DFT results

| crystal | case | theory | length of lattice vector a [Å] | lattice parameter b [Å] | lattice parameter c [Å] | density ρ [g/cm^3] | mean nearest-neighbor separation [Å] | smallest first-neighbour distance of sulfur [Å] | observed |
|---|---|---|---|---|---|---|---|---|---|
| enargite-type copper thiophosphate | biaxially strained by +1.6% in the (001) plane | r2SCAN | 7.337 | 6.391 | 5.986 | 4.139 | 2.165 | 2.087 | Cu3PS4 (Pmn21): a = 7.282, b = 6.339, c = 6.075 Å (diffraction, on the paper's own axes) |